{"formula": "orthorhombic NiO4S", "sg": "#62", "xc": "r2SCAN+U", "mean atomic volume [A^3/atom]": 11, "measured": "NiO4S (Cmcm): volume 10.68 Å³/atom (diffraction)"}
{"formula": "orthorhombic AlNiTa", "sg": "#74", "xc": "DFT (r2SCAN)", "mean atomic volume [A^3/atom]": 14}
{"formula": "CsSrLaNi6P6", "sg": "P4/nmm", "xc": "DFT (r2SCAN)", "mean atomic volume [A^3/atom]": 18}
{"formula": "triclinic C6H6N4O2", "sg": "#2", "case": "+1% equibiaxial strain in (100)", "xc": "r2SCAN+D3(BJ)", "mean atomic volume [A^3/atom]": 9, "measured": "unstrained C6H6N4O2 (P-1): volume 9.31 Å³/atom (153 K, diffraction)"}
{"formula": "tetragonal Cu9Pd2Pt", "sg": "#123", "case": "-1% uniaxial deformation along [100]", "xc": "EAM (force field)", "mean atomic volume [A^3/atom]": 12}
{"formula": "trigonal F9K3Ni2Zn", "sg": "#164", "xc": "r2SCAN+U", "mean atomic volume [A^3/atom]": 13}
{"formula": "tetragonal Cu3Ga4RhSr2", "sg": "#115", "xc": "DFT (r2SCAN)", "mean atomic volume [A^3/atom]": 19}
{"formula": "tetragonal Ca2GaNi4Sn3", "sg": "#115", "xc": "DFT (r2SCAN)", "mean atomic volume [A^3/atom]": 19}
{"formula": "orthorhombic IrN2PdSr2", "sg": "#47", "xc": "MACE-MPA-0 (machine-learned potential)", "mean atomic volume [A^3/atom]": 19}
{"formula": "InAlSb2", "sg": "R3m", "case": "+2% biaxial strain in the (0001) plane", "xc": "PET-OMAD-S (machine-learned potential)", "mean atomic volume [A^3/atom]": 33}
{"formula": "trigonal Ga3Y2Zn", "sg": "#156", "xc": "DFT (PBEsol)", "mean atomic volume [A^3/atom]": 19}
{"formula": "monoclinic Ba2O6ScW", "sg": "#12", "xc": "r2SCAN+U", "mean atomic volume [A^3/atom]": 15}
{"formula": "trigonal O6SnSrW", "sg": "#149", "xc": "hybrid DFT (HSE06)", "mean atomic volume [A^3/atom]": 15}
{"formula": "cubic MgRhSb", "sg": "#216", "xc": "DFT (r2SCAN)", "mean atomic volume [A^3/atom]": 20}
{"formula": "orthorhombic C2N5Nb7", "sg": "#71", "case": "Immm configuration, 43% heteroatomic pairs", "xc": "MACE-MPA-0 (machine-learned potential)", "mean atomic volume [A^3/atom]": 11}
{"formula": "monoclinic HgSe3Te2Zn4", "sg": "#5", "xc": "SevenNet-0 (machine-learned potential)", "mean atomic volume [A^3/atom]": 27}